Within HSE06, 2H-MoTe2 [P63/mmc] (+1.5% biaxial strain in the (11-20) plane) is found to have a theoretical energy gap of 1.24 eV. In the lab, MoTe2 (P63/mmc) shows a band gap of 1.04 eV (unstrained, layered flake in photodetector).
NaLaSiO4 [Pnma] was studied in r²SCAN, where its EFG Vzz (Na) equals -0.62 ×10²¹ V/m², its EFG asymmetry (Na) equals 0.87, its size of the Na NMR quadrupolar coupling CQ equals 1.55 MHz, its Na NQR frequency ν_NQR (highest line) equals 0.871 MHz, its EFG Vzz (La) equals -16.3 ×10²¹ V/m² and its EFG asymmetry (La) equals 0.89.
An O vacancy defect (Vac_O) in BaHI₃O₉ [P2₁/c] (site 4e at 0.23 0.63 0.49, in equilibrium with the phases into which the crystal would decompose) was studied in r2SCAN with HSE06 band edges (remark: further charges may be stable), where its E_form (EF at midgap) equals 1.56 eV.
Na6Mn3Br14 [P3] was studied in HSE06, where its magnitude of the largest Mn magnetic moment within atomic spheres equals 4.42 μB.
Y₄AgZn₃ [P4/mmm] was studied in r²SCAN, where its yttrium 4d occupation number per atom equals 2.4, its centre of gravity of the occupied Y 4d states with respect to the Fermi energy equals -1.77 eV, its silver 4d occupation number per atom equals 9.7, its centre of gravity of the occupied Ag 4d states with respect to the Fermi energy equals -5.27 eV, its zinc 3d occupation number per atom equals 9.9 and its centre of gravity of the occupied Zn 3d states with respect to the Fermi energy equals -7.20 eV.
Within r2SCAN+rVV10, a (001)-oriented arsenic monosulfide surface [C2/c] is found to have a surface energy γ of 0.17 J m⁻².
FeVSbO₆ [P4₂nm] was studied in r2SCAN+U, where its total magnetic moment per atom equals 0.00 μB/atom.
Within PET-OMat-S (machine-learned potential), Rb₂TiBr₄I₂ [C2/m] is found to have a formation enthalpy of -1.49 eV atom⁻¹.
LiGe2VO6 [P21/c] was studied in r²SCAN, where its maximum local magnetic moment equals 1.47 μB, its magnetization equals 0.00 T and its E(lowest non-FM order) − E(FM) equals -14 meV per magnetic atom. In the lab, it shows an ordered moment of 1.14 μB (for V, roughly, by neutron diffraction).
Within r²SCAN, CsIrSe₂ [R3m] is found to have a frequency of the lowest Γ-point optical mode (negative values denote imaginary frequencies) of 60.36 1/cm, a directionally averaged lattice thermal conductivity κL at 300 K of 7.324 W m-1 K-1, a κL (⊥ c, 300 K) of 9.830 W m-1 K-1, a phonon thermal conductivity along the c-axis at 300 K of 2.314 W m-1 K-1 and an average lattice thermal conductivity of the isotopically pure crystal at 300 K of 7.509 W m-1 K-1.
Within r2SCAN, of the electrons alone, at long wavelengths, Al7BN8 [P3m1] is found to have a Δn of 0.029 and a n of 2.081.
Within r2SCAN+U, Li₆VCl₈ [Fm-3m] is found to have an average on-site harmonic force constant for lithium of 24 N/m, an average on-site harmonic force constant for vanadium of 161 N/m and an average on-site harmonic force constant for chlorine of 61 N/m.
Within EAM (force field), Fe₇Al₂ [P-3m1] is found to have a frequency of the lowest Γ-point optical mode (negative values denote imaginary frequencies) of 125.3 1/cm.
LaPdP [P6₃/mmc] was studied in PBEsol, where its frequency of the lowest Γ-point optical mode (negative values denote imaginary frequencies) equals 58.90 1/cm.
The (10-11) surface of Mg3Pt4Ga [R3] was studied in the study of adsorption in HSE06 (starting from r2SCAN's structures) (remark: on one of two sides that nearly tie), where its HSE06 ΔE_ads(H) equals -0.55 eV and its ΔE_ads(H) − ΔE_ads(CO) (HSE06) equals 1.09 eV.
Within r²SCAN, carlfriesite (CaTe₃O₈) is found to have a u_rms(Ca) along a at 298 K of 0.084 Å, an RMS atomic displacement (Ca, b axis, 298 K) of 0.083 Å, an rms displacement of Ca along c at 298 K of 0.091 Å, a u_rms(Te) along a at 298 K of 0.075 Å, an RMS atomic displacement (Te, b axis, 298 K) of 0.072 Å and an rms displacement of Te along c at 298 K of 0.067 Å.